Formula, Symmetry, System, Functional, Remark, Highest zone-center phonon frequency [cm⁻¹], experiment
Ca3SnSe4, P4/mmm, -, r²SCAN+rVV10, without LO-TO splitting, 206, -
1T-PtS2, P-3m1, -, BEEF-vdW, without LO-TO splitting, 319, "PtS2 (P-3m1): highest zone-centre phonon 343 cm⁻¹ (film, Raman)"
Ta6CN5, Amm2, -, GGA-PBEsol, without LO-TO splitting, 776, -
Pd10MgZn, C2/m, -, MACE-MPA-0 (machine-learned potential), without LO-TO splitting, 243, -
MgHfIr2, Fm-3m, -, GGA-PBEsol, without LO-TO splitting, 312, -
Rh4Pt6Ni2CuAu3, P1, -, MACE-MPA-0 (machine-learned potential), without LO-TO splitting, 208, -
SrTh2B2O8, R-3m, -, r²SCAN+rVV10, without LO-TO splitting, 937, -
D03 Fe3Si, -, -, HSE06, doubtful; without LO-TO splitting, 343, -
Na2CdSnBr6, R3, -, GGA-PBEsol, without LO-TO splitting, 153, -
In4GaNAs4, I-4, -, GGA-PBEsol, without LO-TO splitting, 476, -
Cd2Zn2SeTe3, P-4m2, -, LDA, without LO-TO splitting, 199, -
Gd5Ru2O12, C2/m, -, r²SCAN, without LO-TO splitting, 714, -
Hf2TiS6, P-3m1, (0001) in-plane biaxial strain of -2%, r²SCAN+D3(BJ), without LO-TO splitting, 376, -
Y3Co2Sn3, C2/m, -, GGA-PBEsol, without LO-TO splitting, 263, -
USAs, P4/nmm, -, GGA-PBEsol, without LO-TO splitting, 295, -
CuNiAl, P3m1, -, r²SCAN, without LO-TO splitting, 374, -